First-principles data

Crystal  Symmetry  System  measured  Method  Mean atomic volume [Å3/atom]
In  I4/mmm  -  volume 26.14 Å³/atom (diffraction)  DFT-PBEsol  25.6
PtBr2  P21/c  -  -  r2SCAN+rVV10  25.5
diamond-cubic germanium  Fd-3m, no. 227  -  volume 22.64 Å³/atom (298 K, diffraction)  MS2  22.8
Al3N2As  P3m1  -  -  DFT-PBEsol  13.5
ZrMoN2  P-6m2, no. 187  -  -  DFT-r2SCAN  11.0
LiZnP  F-43m  at 12 GPa  LiZnP (F-43m) at ambient pressure: volume 16.08 Å³/atom (diffraction)  DFT (LDA)  13.0
ordered Mg0.75Zn0.25Te  I-42m, no. 121  -  -  r2SCAN+rVV10  32.0
LiFeSe2  Pna21, no. 33  -  -  DFT-HSE06  23.5
Au3GaSb2  P-62m, no. 189  -  -  r2SCAN+rVV10  21.9
Mn4FeCoGe4  Pmm2  -  -  DFT-r2SCAN  14.3
Cu5In6  P4/mmm, no. 123  -  -  DFT-PBE  18.9
hexagonal lanthanum bromide  P63/m, no. 176  -  volume 30.98 Å³/atom (diffraction)  r2SCAN+rVV10  30.9